Calculated properties

According to PET-OMat-S (machine-learned potential), WNb5Si4 in No. 123 has a lowest optical phonon frequency at Γ (imaginary shown as negative) of 27.82 cm^-1. At the r²SCAN level, La4PdCu in P4/mcc shows a normalized volume derivative of the magnetic moment, (V/M)(dM/dV) of 1.52 and a bulk modulus of elasticity of 42.4 GPa. At the r²SCAN+U level, TaCoSr2O6(100) in No. 225 (Sr2O2-terminated, with CoTaO4 beneath, from the bulk band edges) shows a surface ionization energy of 4.07 eV. According to r²SCAN+rVV10, amorphous gallium indium zinc oxide (In/(Ga+In+Zn) = 0.27, Zn/(Ga+In+Zn) = 0.08) (remark: a learned potential made the glass; this method failed its lab check; its conductivities tend to be low) has a thermal conductivity (Allen-Feldman, 300 K) of 0.839 W/mK and a thermal diffusivity at 300 K of 0.324 mm²/s. According to EAM (force field), ZrTa4Mo in Amm2 (-3% biaxial strain in the (010) plane) has a volume of 17.9 Å3/atom. According to r²SCAN+rVV10 with HSE06 band edges, S vacancy in MoSeS in P-3m1 has a zero-phonon line (ZPL) for hole capture at q = -1 of 0.94 eV, a structural relaxation energy after a defect of charge -1 captures a hole of 0.06 eV, a luminescence peak if a centre of charge -1 captures a hole radiatively of 0.88 eV and a PL FWHM (300 K, hole capture, initial charge -1) of 0.13 eV. At the r²SCAN+U level, CoCs3O4 in No. 62 shows an enthalpy of formation of -1.33 eV atom⁻¹. According to r²SCAN, Ba5Sb2O11 in No. 15 has a volume of 16.3 Å3/atom. At the r²SCAN level, ZrAu4Al3 in R-3m (remark: metallic, and in good metals electrons carry most of the heat) shows a B/G of 5.56, a compressional wave velocity of 3.83 km/s, a transverse wave speed cT of 1.46 km/s, an average acoustic velocity of 1.66 km/s, a Debye characteristic temperature of 191 K and a glass limit of κ_lat of 0.56 W/mK. At the r²SCAN level, ordered Sn0.25Ge0.75 in No. 115 shows a real part of the dielectric constant at a wavelength of 633 nm of 14 and an ε″(633 nm) of 14. At the HSE06 + spin-orbit coupling level, holes in Al2ZnTe3Se in No. 1 shows a peak thermoelectric power factor per relaxation time at 300 K of 11 ×10¹⁰ W/(m K² s), a peak thermoelectric power factor per relaxation time at 600 K of 31 ×10¹⁰ W/(m K² s) and a peak thermoelectric power factor per relaxation time at 900 K of 47 ×10¹⁰ W/(m K² s). According to HSE, Be2ZnCsF8 in No. 148 has a maximum absolute local magnetic moment on Zn (atomic-sphere integration) of 0.24 μ_B and a maximum absolute local magnetic moment on F (atomic-sphere integration) of 0.16 μ_B. According to r²SCAN, Sn2Ga5 in No. 12 has a number of electrons in occupied 5p states per Sn atom of 2.2 and a Sn 5p-band center vs. EF (occupied states) of -3.16 eV. At the r²SCAN+rVV10 level, Ba2GeSe4 in Ama2 (at 600 K) shows a size of cubic forces relative to harmonic forces in per cent for classical thermal motion of 29, a four-phonon share of heat-carrying phonon scattering in per cent of 24 and a 100 × κC/(κP + κC) of 49. According to r²SCAN, PtV2Ge in No. 123 (remark: The state that began with all its spins parallel has lost its moments, and lies 148 meV per spin above this order in r2SCAN, which is far less than parallel spins do in the model. So its spins don't follow the model, and none of these values can be relied on) has a magnetic transition temperature from mean-field theory (MFT) of 1410 K, a Curie-Weiss temperature θCW of -1370 K, a bandwidth of spin-wave excitations of 605 meV and a maximum spin wave speed c_max of 150 km/s. At the CAM-B3LYP level, TaSrNO2 in No. 46 (-1.5% biaxial strain in the (001) plane) shows a calculated Eg of 4.54 eV. As measured, unstrained TaSrNO2 (alloy, I4/mcm) has a band gap of 2.2 eV. According to r²SCAN, Sn4AuRh in No. 55 has a spectral width of the hyperbolic regime of 0.00 eV and an average imaginary part of the interband relative permittivity (800–2500 nm) of 51. At the HSE06 + spin-orbit coupling level, holes in lanthanum(III) fluoride in No. 194 shows a thermopower S with 1e+18 carriers/cm³ at 600 K of 707 uV/K, a thermopower S with 1e+19 carriers/cm³ at 600 K of 508 uV/K, a thermopower S with 1e+20 carriers/cm³ at 600 K of 313 uV/K and a thermopower S with 1e+21 carriers/cm³ at 600 K of 138 uV/K. According to r²SCAN, Al3Pt4Y2 in No. 64 has a N(EF) including spin-orbit coupling of 0.47 per eV per atom and an E_coh with spin-orbit coupling of 5.63 eV atom⁻¹. At the r²SCAN level, ZnIr2Sc3 in No. 65 shows a spectral width of the hyperbolic regime of 0.00 eV and an average imaginary part of the interband relative permittivity (800–2500 nm) of 33. According to r²SCAN, the 193Ir Mössbauer spectrum of V4Cr3Ir in P4/mmm has an Ir isomer shift relative to Ir metal of 2.14 mm/s. According to PET-OMat-S+D3(BJ) (machine-learned potential), ordered GaTe0.5S0.5 in No. 164 (+2.25% shear strain between [1-100] and [0001]) has a lowest optical phonon frequency at Γ (imaginary shown as negative) of 18.77 cm^-1. According to r²SCAN+rVV10, amorphous silicon boron oxynitride (Si0.92B0.08O0.107N1.235) (remark: a learned potential made the glass) has a vibrational specific heat (harmonic, T = 500 K) of 0.970 J/(g K) and a vibrational specific heat (harmonic, T = 600 K) of 1.05 J/(g K). At the r²SCAN level, Mg3SeS2 in No. 9 (at 600 K) shows a lattice contribution to the thermal conductivity parallel to a of 6.5 W/mK, a κL,b of 5.6 W/mK and a lattice thermal conductivity along the c axis of 6.6 W/mK. At the EAM (force field) level, AlCu3Ag3 in No. 160 (remark: without LO-TO splitting) shows a highest-frequency Γ mode without LO–TO splitting of 279 cm^-1. According to r²SCAN with HSE06 band edges, interstitial Si in Si5O(PO4)6 in R-3 has a ZPL energy for electron capture by the +1 charge state of 4.19 eV and an E_rel (e⁻ capture at q = +1) of 3.29 eV. According to G0W0+BSE, magnesium metasilicate in No. 72 (+3.38% shear strain between [001] and [010]) has a lowest direct exciton binding energy of 1.140 eV, an energy of the first bright exciton of 6.696 eV and a real part of the complex refractive index at 589 nm with excitonic effects of 1.529. Experimentally, unstrained MgSiO3 (clinoenstatite) has a refractive index of 1.66 (at 589 nm, single listed index). At the r²SCAN + spin-orbit coupling level, electrons in BaAgAuSiTe4 in C2 (remark: The undoped crystal's own electrons and holes change the coefficient by 10 μV/K or more up to 10¹⁸ per cm³ at 300 K, up to 10¹⁹ at 600 K and up to 10²⁰ at 900 K, and the second set's often at heavier doping and lower temperature too. Those values, of which some even have their sign reversed, hang on the gap, and on giving electrons and holes the same relaxation time. r2SCAN usually makes a gap too narrow. HSE06 gives these bands a gap of 0.44 eV) shows a thermopower S with 1e+18 carriers/cm³ at 900 K of 12 uV/K, a thermopower S with 1e+19 carriers/cm³ at 900 K of -69 uV/K, a thermopower S with 1e+20 carriers/cm³ at 900 K of -171 uV/K and a thermopower S with 1e+21 carriers/cm³ at 900 K of -72 uV/K. According to r²SCAN, the (110) surface of TmRh3B in Pm-3m (ending in 2 Rh over TmRhB) has a vacuum work function of 4.15 eV. At the PBEsol, with the gap widened to HSE06's level, defect chalcopyrite cadmium indium telluride in No. 82 shows a high-frequency dielectric constant with the band gap corrected to the HSE06 value of 8.1 and a total (electronic + ionic) dielectric constant with the gap shifted to that of HSE06 of 11.3. According to r²SCAN, GaPd3Sr2Ge4 in No. 115 has a density ρ of 7.11 g/cm³. According to r²SCAN, BiSc4S2(100) in No. 63 (BiSc4S2-terminated, with BiSc4S2 beneath) has an outward relaxation of surface Sc atoms relative to the slab center of -0.23 Å, an outward relaxation of surface Bi atoms relative to the slab center of 0.31 Å and an outward relaxation of surface S atoms relative to the slab center of -0.03 Å.